DFT results

scheelite-type BaMoO4 (space group I41/a); AFQMC on the volume (with the RPA's size correction); bulk modulus by AFQMC 71.1 GPa; volume by AFQMC 16.50 Å³ per atom; correction by AFQMC to the volume -1.6 % [measured: bulk modulus 56 GPa (scheelite, high-pressure synchrotron powder X-ray diffraction), volume 16.67 Å³/atom (298 K, diffraction)]